Calculated properties

When Ca2NI (P63/mmc) is calculated with DFT-HSE06, the calculated bandgap is 3.4 eV.

We ran DFT-r2SCAN on Tm2GaSi (P21/m, #11) (remark: 4f moments left out; the magnetic order is undecided) and found that its maximum local magnetic moment is 0.04 μB, its magnetic polarization J is 0.03 T and its absolute spin polarisation at the Fermi level is 9 %.

We ran r2SCAN+rVV10 on CsSm2CuSe4 (Cmcm, #63) and found that its one-dimensional rms displacement of Cs atoms at 0 K is 0.044 Å, its one-dimensional rms displacement of Sm atoms at 0 K is 0.037 Å, its one-dimensional rms displacement of Cu atoms at 0 K is 0.053 Å and its one-dimensional rms displacement of Se atoms at 0 K is 0.043 Å.

We ran r2SCAN+rVV10 with HSE06 band edges on C on As's site in In2AsP (P-4m2) (in the growth that favours it most) and found that its formation energy ΔEf with the Fermi level at the center of the bandgap is 2.52 eV.

We ran DFT-r2SCAN on BaBiGaO4 (P21/m, #11) and found that its square root of the a-axis mean-square displacement of Ba at 298 K is 0.103 Å, its rms displacement u_rms of Ba along [010] at T = 298 K is 0.134 Å, its root mean square atomic displacement (Ba, ∥ c, 298 K) is 0.098 Å, its square root of the a-axis mean-square displacement of Bi at 298 K is 0.114 Å, its rms displacement u_rms of Bi along [010] at T = 298 K is 0.127 Å and its root mean square atomic displacement (Bi, ∥ c, 298 K) is 0.101 Å.

When K6HgSe4 (P63mc) is calculated with r2SCAN with spin–orbit coupling, the valence-band spin splitting is 13 meV, the spin-splitting parameter α of the valence band is 0.13 eV Å and the conduction-band spin splitting is 0.00 meV.

We ran DFT-r2SCAN on V3PtN (Pmmm, #47) and found that its EFG Vzz (N) is -1.37 ×10²¹ V/m², its ηQ(N) is 0.73, its N quadrupolar coupling constant CQ (absolute value) is 0.676 MHz and its highest N NQR frequency is 0.630 MHz.

We ran DFT-r2SCAN on Rh2CuAl8 (C2/m) and found that its elastic modulus c11 is 224 GPa, its elastic modulus c12 is 87.1 GPa, its elastic modulus c13 is 90.8 GPa, its elastic modulus c22 is 184 GPa, its elastic modulus c23 is 91.3 GPa and its elastic modulus c33 is 236 GPa.

We ran DFT-r2SCAN on Mo3GaC2 (P63/mmc, #194) and found that its formation enthalpy is -0.1 eV/atom.

We ran r2SCAN+rVV10 with HSE06 band edges on Se vacancy in SrCaSe2 (P4/nmm) (site 2c at 0.25 0.25 0.38, in the growth that favours it most) (remark: further charges may be stable) and found that its formation energy ΔEf with the Fermi level at the center of the bandgap is -0.44 eV.

When ordered W0.75Mo0.25 (Immm, #71) is calculated with DFT-r2SCAN, the bulk elastic modulus is 309 GPa.

When Mg3Zn8In (P3m1) is calculated with DFT-r2SCAN, the average Bader volume per Mg atom is 6.6 Å³, the average Bader volume per Zn atom is 19.2 Å³ and the average Bader volume per In atom is 23.5 Å³.

When NaBaTaNbO5N (P4mm) is calculated with DFT-r2SCAN, the r2SCAN high-frequency relative permittivity is 5.19.

When La2Au3Al4Sn (P-4m2) is calculated with DFT-r2SCAN, the Drude plasma frequency is 4.31 eV, the square root of the mean-square Fermi velocity is 6.80 ×10⁵ m/s, the product of resistivity and mean free path is 18.7 ×10⁻¹⁶ Ω m², the ħω_p,min is 2.70 eV, the largest principal value of ωp is 4.93 eV and the product of bulk resistivity and mean free path (ρ0λ) along the optimal axis is 14.7 ×10⁻¹⁶ Ω m².

We ran DFT-HSE06 on a statistically disordered mixed crystal of MgGe0.25Si0.75As2 (I-42d, #122) and found that its calculated bandgap is 1.8 eV.

When Si_As in AuAsO4 (C2/c, #15) is calculated with r2SCAN with HSE06 band edges, the zero-phonon transition energy for electron capture by the q = 0 defect is 2.13 eV, the dFC (electron capture, initial charge state 0) is 0.28 eV, the mean phonon energy Eph for capture of an electron by the 0 charge state is 55 meV, the Huang–Rhys factor S (lower bound, electron capture, q = 0) is 5.0, the classical electron capture barrier for charge state 0 is 3.11 eV and the emission maximum assuming radiative electron capture by a center of charge 0 is 1.86 eV.

When Nb3GeC (Cmcm, #63) is calculated with DFT-r2SCAN, the Nb 4d contribution to N(EF) in states per eV per Nb atom is 0.64, the Ge 4s contribution to N(EF) in states per eV per Ge atom is 0.010, the Ge 4p contribution to N(EF) in states per eV per Ge atom is 0.12 and the C 2p contribution to N(EF) in states per eV per C atom is 0.11.

When a statistically disordered mixed crystal of Sr0.969Ru0.031O (Fm-3m, #225) is calculated with DFT-r2SCAN, the mixing energy is 10.6 meV atom⁻¹, the interaction parameter of mixing Ω_mix is 0.703 eV per shared site, the net magnetic spin moment μ_spin is 0.00 Bohr magnetons per atom, the crystallographic density Dx is 5.12 g/cc and the (V − V_Vegard)/V_Vegard is -0.5 %.

When the Zr_In–O_i center in bixbyite indium(III) oxide is calculated with DFT-HSE06, the total magnetization for charge state q = +2 is 1 μB, the total magnetization for charge state q = +1 is 0 μB and the total magnetization for charge state q = -1 is 0 μB.

When NiIrCuGa (Pmmm, #47) is calculated with DFT-r2SCAN, the density of states at the Fermi level with spin-orbit coupling is 0.68 per eV per atom.

When Er3CoSi3 (C2/m, #12) is calculated with DFT-r2SCAN, the resistivity × MFP, worst axis is 49.7 ×10⁻¹⁶ Ω m².

We ran PBE0 on α-strontium metatantalate and found that its mean atomic volume is 13 A^3/atom. When it is measured, the volume is 13.12 Å³/atom (diffraction).

When BaCdS2 (Pnma) is calculated with r2SCAN+rVV10, the crystallographic density Dx is 4.95 g/cc, the ΔE vs. competing phases is 12 meV atom⁻¹ and the cohesive energy is 4.06 eV/atom.

We ran DFT-r2SCAN on Sc4GeSe2S (P2/m, #10) and found that its selenium 4p occupation number per atom is 4.8, its barycentre of the filled part of the Se 4p band referenced to the Fermi energy is -4.81 eV, its sulfur 3p occupation number per atom is 4.8 and its barycentre of the filled part of the S 3p band referenced to the Fermi energy is -5.47 eV.